First-principles data

1. ScxBi1−xVO4 (x = 0.5) [I4_1/amd], random solid solution: HSE06 calculated band gap with spin-orbit coupling 3.87 eV
2. C6H12N2NiO6(001) surface [P2_1], top layer H, then OH2 (out of CONH3), C (out of CH), COH, H (out of CH), CNH (out of CONH3) and O, from the bulk band edges: HSE06 surface ionization energy 5.7 eV
3. LaCo2Ga [R-3m]: r2SCAN plasma frequency 3.37 eV, rms Fermi velocity 4.48 ×10⁵ m/s, resistivity times mean free path 21.0 ×10⁻¹⁶ Ω m², lowest plasma frequency 2.74 eV, highest plasma frequency 3.64 eV, resistivity times mean free path along best axis 18.9 ×10⁻¹⁶ Ω m²
4. Ta3N4 [I4/mmm]: r²SCAN+rVV10 bulk modulus 327 GPa
5. Cu2MgSiTe3S [Cm], F on Te's site, site 4b at 0.13 0.24 0.74, in the growth that favours it most: r²SCAN+rVV10 with HSE06 band edges formation energy with Fermi level at valence band top (charge +1) 1.57 eV, formation energy with Fermi level at valence band top (charge -1) 3.31 eV
6. Sr2AgAu3Al4 [P-4m2]: r2SCAN electrons per atom (filled shells, Ag 4d) 9.8, band centre from the Fermi level (filled shells, Ag 4d) -5.50 eV, electrons per atom (filled shells, Au 5d) 9.6, band centre from the Fermi level (filled shells, Au 5d) -5.32 eV, electrons per atom (filled shells, Al 3p) 2.5, band centre from the Fermi level (filled shells, Al 3p) -2.80 eV
7. Sr3ZnCoO6(110) surface [C2/c], top layer O, then SrZn, O, Sr and O, from the bulk band edges: r²SCAN+U surface electron affinity 2.8 eV
8. Ba2AuGa4Al3 [P-4m2]: r2SCAN electrons per atom (filled shells, Ga 4p) 2.4, band centre from the Fermi level (filled shells, Ga 4p) -2.76 eV, electrons per atom (filled shells, Al 3p) 2.2, band centre from the Fermi level (filled shells, Al 3p) -3.18 eV
9. La3Bi5O12(110) surface [I-43m]: r2SCAN surface ionization energy 4.8 eV
10. Sc5Sn3 on CdS(000-1): r²SCAN with HSE06 band edges (remark: this method failed its lab check) electron barrier -0.01 eV, hole barrier 2.17 eV
11. Hf3Mo2Pd [P4/mmm]: WC (remark: doubtful: it includes the strain energy of another functional's geometry) formation energy -0.3 eV per atom
12. K2NiP2 [Cmcm]: r2SCAN electrons per atom (filled shells, K 3p) 6.0, band centre from the valence band top (filled shells, K 3p) -15.42 eV, electrons per atom (filled shells, Ni 3d) 8.9, band centre from the valence band top (filled shells, Ni 3d) -1.69 eV, electrons per atom (filled shells, P 3p) 4.0, band centre from the valence band top (filled shells, P 3p) -3.43 eV
13. CuInGaO4 [R3m]: r²SCAN+U field gradient Vzz (Cu) 28.9 ×10²¹ V/m², field gradient's asymmetry (Cu) 0.00, quadrupole coupling size (Cu) 154 MHz, highest NQR line (Cu) 76.9 MHz, field gradient Vzz (In) 10.5 ×10²¹ V/m², field gradient's asymmetry (In) 0.00
14. LaAsSe [P2_1/m]: r²SCAN+rVV10 mean Bader charge (La) 1.75 e, mean Bader charge (As) -0.54 e, mean Bader charge (Se) -1.21 e
15. Ag2Be2F7 [C2/m]: r2SCAN mean Bader charge (Ag) 1.09 e, mean Bader charge (Be) 1.78 e, mean Bader charge (F) -0.82 e
16. P4mm PbTiO3(100) on F-43m SiGe(110): r²SCAN+rVV10 work of separation 1.04 J/m², shortest distance across 1.62 Å, interface dipole -1.16 eV
17. Ra2MnTaO6 [I4/mmm]: r²SCAN+U distance to the next valence band of its spin 0.42 eV
18. Hf2(PO4)2(SO4) [Cc]: r2SCAN formation energy -2.7 eV per atom
19. CoSi2–Ga2AsSb(001) interface: r2SCAN interface energy 1.74 J/m²
20. 44.9Al2O3·34.8ZrO2·20.3MgO glass: r²SCAN+rVV10 (remark: a learned potential made the glass) density 3.80 g/cm³
21. MgMoO4 [Cmcm]: PET-OMAD-S (machine-learned potential) volume 13 Å³ per atom [lab value: MgMoO4 (C2/m): volume = 13.23 Å³/atom (293 K, diffraction)]
22. BaCuAgSnGe [C2], constrained to the BaAuAgSnGe lattice: PET-OMAD-S (machine-learned potential) lowest optical phonon at the zone centre (negative if imaginary) 15.89 cm⁻¹
23. Hf2RhAu3 [P4mm], +0.5% uniaxial deformation along [110]: SevenNet-0 (machine-learned potential) volume 18 Å³ per atom
24. Sc4Pd5In [P4/mmm]: r2SCAN elastic constant (C11) 160 GPa, elastic constant (C12) 106 GPa, elastic constant (C13) 103 GPa, elastic constant (C33) 163 GPa, elastic constant (C44) 43.8 GPa, elastic constant (C66) 53.3 GPa
25. Na3LiTl4Br8 [R-3m]: HSE06 calculated band gap with spin-orbit coupling 3.00 eV
26. Y4Bi2PSe [P2/m]: r²SCAN+rVV10 permittivity at 633 nm (ε1) 7.7, permittivity at 633 nm (ε2) 8.0
27. Ba3As2O8(0001) with a ZnSnF6(01-12) overlayer: r²SCAN+rVV10 work of separation 0.201 J/m², shortest distance across 2.80 Å, interface dipole 0.810 eV
28. ScMg5 [C2/m]: r2SCAN unscreened plasma energy of free electrons 4.70 eV, least unscreened plasma energy over polarisations 4.19 eV, lowest plasmon 11.18 eV, plasmonic quality −ε1/ε2 at 633 nm 0.80, sunlight absorbed by an opaque piece 25 %, daylight through a 10 nm film 20 %
29. YZnSn [P63/mmc], holes: HSE06 + SOC Seebeck coefficient at 300 K (doping 1e+18 per cm³) -12 μV/K, Seebeck coefficient at 300 K (doping 1e+19 per cm³) -12 μV/K, Seebeck coefficient at 300 K (doping 1e+20 per cm³) -11 μV/K
30. L12 titanium trialuminide, sheared by +3% between the [110] and [001] axes: PET-MAD-S 1.6 (machine-learned potential) lowest optical phonon at the zone centre (negative if imaginary) 268.8 cm⁻¹
31. TiRh5 [Cmmm]: r2SCAN interband ε2 (3 eV) 27, interband ε2 (5 eV) 5.7
32. IrSbSe4 [C2/m], Mössbauer hyperfine parameters of 193Ir: r²SCAN+rVV10 isomer shift against Ir metal (Ir) -0.79 mm/s